Computed values

With r2SCAN, we obtain for Ce3Al (space group P63/mmc, hexagonal) a resistivity times mean free path along worst axis of 44.1 ×10⁻¹⁶ Ω m². Calculations on GaS (space group R-3m, rhombohedral) ([11-20]–[0001] shear strain: +2.25%) with rVV10 (remark: without LO-TO splitting) yield a top optical phonon of 343 cm-1. Experimentally, GaS (3R rhombohedral R-3m) has a highest zone-centre phonon of 362 cm⁻¹ (film, Raman). With r2SCAN+rVV10, we obtain for the (11-23) surface of Ta2Be3Zn (space group R-3m) a surface energy of 2.89 J/m2. With r2SCAN, we obtain for InZr4N3 (space group P63/mmc) an electrons per atom (filled shells, In 5s) of 1.1, a band centre from the Fermi level (filled shells, In 5s) of -5.68 eV, an electrons per atom (filled shells, In 5p) of 2.2, a band centre from the Fermi level (filled shells, In 5p) of -2.79 eV, an electrons per atom (filled shells, Zr 4d) of 2.6 and a band centre from the Fermi level (filled shells, Zr 4d) of -3.45 eV. With r2SCAN, we obtain for the (2 0 -1) surface of Ba3Fe2PtO9 (space group C2/m, monoclinic) (terminated by a half-occupied layer of BaO over FeO2, BaO and PtO2) a surface energy of 0.98 J/m2. Calculations on CO (space group P213, cubic) with vdW-DF3-opt2 yield a lowest optical phonon at the zone centre (negative if imaginary) of 35.54 cm⁻¹. Calculations on α-CoI2 (space group P-3m1, trigonal) with revTPSS (remark: it relaxed far from the starting structure) yield a spin moment of Co of 2.43 μB. Calculations on Zn2ScSbO6 (space group R3, rhombohedral) with r2SCAN yield a largest longitudinal e of 0.89 C/m², a largest longitudinal d of 3.7 pC/N, a largest shear d of 6.1 pC/N, a size of hydrostatic d of 3.9 pC/N, a largest longitudinal g of 24.1 mV m/N and a largest thickness coupling k2 of 1.7 %. With WC, we obtain for Hf2PdIn (space group P4/mmm) a volume of 19.2 Å³/atom. Calculations on AsTeS3 (space group P21/m) with r2SCAN+rVV10 yield a density of 4.05 g/cm³, an energy above competing phases of 133 meV/atom, a cohesive energy of 2.91 eV/atom and a states at Fermi level of 0.32 per eV per atom. Calculations on Pr2Sn2O7 (space group Fd-3m, cubic) (at a temperature of 600 K) with r2SCAN yield a frequency below which heat is carried in 100 nm grains (50%) of 64 cm-1 and a frequency below which heat is carried in 100 nm grains (90%) of 236 cm-1. With r2SCAN, we obtain for SrPd2In2 (space group P4/nmm, tetragonal) a colour CIELAB (L*) of 87, a colour CIELAB (a*) of -5, a colour CIELAB (b*) of 17 and a colour CIELAB (C*) of 17. Calculations on Ca2AgFeO3Se (space group P4/nmm) with r2SCAN yield an electron density of states mass of 14 m_e, an effective density of conduction states at 300 K of 1.3e+21 per cm³, a distance to the next conduction band of its spin of 0.00 eV, a hole mass of 0.93 m_e, a hole density of states mass of 4.6 m_e and an effective density of valence states at 300 K of 2.5e+20 per cm³. With r2SCAN, we obtain for Ni2Zn3Sn2 (space group P63/mmc, hexagonal) a states at the Fermi level of 0.28 per eV per atom. With HSE06, we obtain for the (1 1 0) surface of ScZrMoO6 (space group P42nm, tetragonal) (terminated by O over 2 O, from the bulk band edges) a surface ionization energy of 6.73 eV. Calculations on Ca7Ta8O27 (space group R3m, rhombohedral) with r2SCAN yield a theoretical band gap of 2.07 eV. Calculations on kawazulite (Bi2Te2Se) with HSE06+D3 yield a theoretical band gap of 0.64 eV. In experiments on it, the band gap is 0.3 eV. With HSE06 + SOC, we obtain for electrons in Ag2SiS3 (space group Cc) a Seebeck coefficient at 600 K (doping 1e+18 per cm³) of -401 μV/K, a Seebeck coefficient at 600 K (doping 1e+19 per cm³) of -211 μV/K and a Seebeck coefficient at 600 K (doping 1e+20 per cm³) of -70 μV/K. With r2SCAN, we obtain for chalcopyrite BeSnAs2 an elastic constant (C11) of 113 GPa, an elastic constant (C12) of 47.4 GPa, an elastic constant (C13) of 44.4 GPa, an elastic constant (C33) of 113 GPa, an elastic constant (C44) of 57.0 GPa and an elastic constant (C66) of 59.7 GPa. Calculations on olivine-type NaYGeO4 (at a temperature of 600 K) with r2SCAN yield a lattice thermal conductivity (a) of 2.3 W/(m K), a lattice thermal conductivity (b) of 3.1 W/(m K) and a lattice thermal conductivity (c) of 2.5 W/(m K). Calculations on a C-for-O substitution (C_{O}) in amorphous O-Sn (33.3 at.% Sn, balance O) (mean of the individual site values) with r2SCAN (remark: the same calculation in HSE06 failed its lab check; a learned potential made the glass) yield a transition level above valence band (+2/0) of 1.95 eV. With r2SCAN, we obtain for Ta4SnC2As (space group P-6m2, hexagonal) a plasma frequency of 4.95 eV, a rms Fermi velocity of 6.11 ×10⁵ m/s, a resistivity times mean free path of 13.5 ×10⁻¹⁶ Ω m², a lowest plasma frequency of 3.75 eV, a highest plasma frequency of 5.45 eV and a resistivity times mean free path along best axis of 11.1 ×10⁻¹⁶ Ω m². With PET-MAD-S 1.6+D3(BJ) (machine-learned potential), we obtain for Cs3KPd2H4 (space group Amm2, orthorhombic) (fixed Cs3RbPd2H4 cell) a bulk modulus of 15 GPa. With r2SCAN+U, we obtain for LiLa4CoO8 (space group Cmmm, orthorhombic) a largest spin moment within a sphere of 1.70 μB.